Calculated properties

Crystal, Symmetry, System, experiment, Functional, Remark, Result
Au₃Sn₂, P3̄m1, -, -, DFT (r2SCAN), -, bandgap calculated with spin–orbit coupling (SOC) 0.00 eV
KAgZrF6, P312, "Br substituting for F, 5.56% Br", -, hybrid DFT (HSE06), -, computed largest eigenvalue gap in the neighborhood of the Fermi level 4.897 eV; computed gap between the highest occupied and lowest unoccupied levels 4.897 eV
Mg₅Al, P1, -, -, DFT (r2SCAN), -, elastic stiffness constant C44 24.3 GPa; elastic stiffness constant C55 17.8 GPa; elastic stiffness constant C66 19.0 GPa; elastic stiffness constant C14 3.4 GPa; elastic stiffness constant C15 0.0 GPa; elastic stiffness constant C16 0.0 GPa
CoNi₄, I4/m, "(110) facet, 3.9 Å film", -, DFT (r2SCAN), -, mean density of states in a window of roughly ±0.2 eV centred on EF 0.857 states/eV per atom; spin polarization near the Fermi level -73.13 %; highest spin magnetic moment among all atomic sites 2.089 μB
Ba₂CoNi₄Ge₄, C2/m, -, -, DFT (r2SCAN), -, V/N 19.4 Å3/atom
ordered Mg₀.₅Cd₀.₅Se, P4̄m2, -, -, hybrid DFT (HSE06), -, computed smallest direct gap 2.378 eV; G_VRH 16.96 GPa; VRH-averaged elastic modulus E 45.71 GPa; elastic modulus C11 78.16 GPa; elastic modulus C12 29.58 GPa; elastic modulus C13 43.65 GPa
In0.375Al0.625As/InAs0.375P0.625 on InP(001), -, -, -, HSE06 with spin–orbit coupling, -, conduction band lineup (second layer measured from the first layer) -0.577 eV; valence band lineup (first layer measured from the second layer) -0.078 eV; computed band gap of the first layer 1.611 eV; computed band gap of the second layer 0.956 eV
claudetite I (As₂O₃), -, -, -, r²SCAN+rVV10, -, As 4s electron count per atom (filled states) 1.5; barycentre of the filled part of the As 4s band referenced to the valence band edge Ev -7.44 eV; As 4p electron count per atom (filled states) 1.7; barycentre of the filled part of the As 4p band referenced to the valence band edge Ev -4.05 eV; O 2p electron count per atom (filled states) 4.9; barycentre of the filled part of the O 2p band referenced to the valence band edge Ev -3.52 eV
La₂InSb₄, P4̄m2, -, -, r²SCAN+rVV10, -, real permittivity ε′ at 633 nm 11; ε2 at 633 nm 13
BaSr2As2, P-3m1, -, -, r²SCAN+rVV10, -, mean atoms-in-molecules (AIM) charge on Ba 1.34 e; mean atoms-in-molecules (AIM) charge on Sr 1.37 e; mean atoms-in-molecules (AIM) charge on As -2.04 e
PtCu2, P-3m1, "(11-20) surface, 4.0 Å film", -, DFT (r2SCAN), -, γ_surf 2.00 J m-2
LiMnPO4, Pnma, -, volume = 10.81 Å³/atom (diffraction), HSEsol, -, V/N 10.5 Å3/atom
Th3SnC, Cmcm, -, -, DFT (r2SCAN), -, width of the photon-energy range with hyperbolic dispersion 0.00 eV; mean imaginary dielectric constant ε₂ due to interband transitions at wavelengths of 800 to 2500 nm 43
Na₂PtC₂, P3̄m1, -, -, HSE06 with spin–orbit coupling, -, Seebeck coefficient S of the undoped material at 300 K -522 μV K⁻¹; Seebeck coefficient S of the undoped material at 600 K -234 μV K⁻¹; Seebeck coefficient S of the undoped material at 900 K -148 μV K⁻¹
Zr₃NiIr₂InGa₂, Amm2, -, -, DFT (r2SCAN), -, average Bader volume of Zr 13.5 Å^3; average Bader volume of Ni 15.4 Å^3; average Bader volume of Ir 24.0 Å^3; average Bader volume of In 19.3 Å^3; average Bader volume of Ga 16.0 Å^3
MnIrZn₄, Cmcm, -, -, DFT (r2SCAN), -, ρλ along the worst axis 60.6 ×10⁻¹⁶ Ω m²
InGa₄Sn, P6/mmm, -, -, DFT (r2SCAN), -, electric field gradient Vzz at In 1.75 ×10²¹ V/m²; asymmetry parameter of the electric field gradient at In 0.00; absolute value of the nuclear quadrupole coupling constant of indium 32.6 MHz; highest-frequency In NQR line 5.43 MHz; electric field gradient Vzz at Ga 9.19 ×10²¹ V/m²; asymmetry parameter of the electric field gradient at Ga 0.00
AsPS₃, Ima2, -, -, r²SCAN+rVV10, -, V/N 27.2 Å3/atom
FePdSb₄, P2/m, -, -, DFT (r2SCAN), -, distance between the nearest iron and antimony atoms 2.53 Å; distance between the nearest palladium and antimony atoms 2.70 Å
La₂MnTiS₆, P2₁/c, -, -, r²SCAN and HSE06, -, vibrational frequency with the highest IR intensity 120 cm⁻¹; infrared intensity IIR of the strongest IR-active phonon 1252 km/mol; total infrared intensity 10049 km/mol; maximum polar-mode LO frequency ωLO 392 cm⁻¹
ZrNb₂Ru, Immm, -, -, DFT (r2SCAN), -, "ε″ (interband, 0.5 eV) 32; ε″ (interband, 0.75 eV) 24; ε″ (interband, 1 eV) 34; ε″ (interband, 1.25 eV) 41; ε″ (interband, 1.5 eV) 42; ε″ (interband, 2 eV) 33"
Ru₂Ir₉Co, P4/mmm, +2.4% biaxial strain in the (001) plane, -, DFT (r2SCAN), doubtful, magnetization M 0.19 Bohr magnetons per atom
Ti₂CrNiIr₂Ga₂, P4̄m2, -, -, DFT (r2SCAN), -, net magnetization 0.11 T; spin polarization at the Fermi level 0.0 %
CaP₂O₆, C2/m, -, -, PET-MAD-S 1.6 (machine-learned potential), -, frequency of the lowest Γ-point optical mode (negative values denote imaginary frequencies) -525.7 cm⁻¹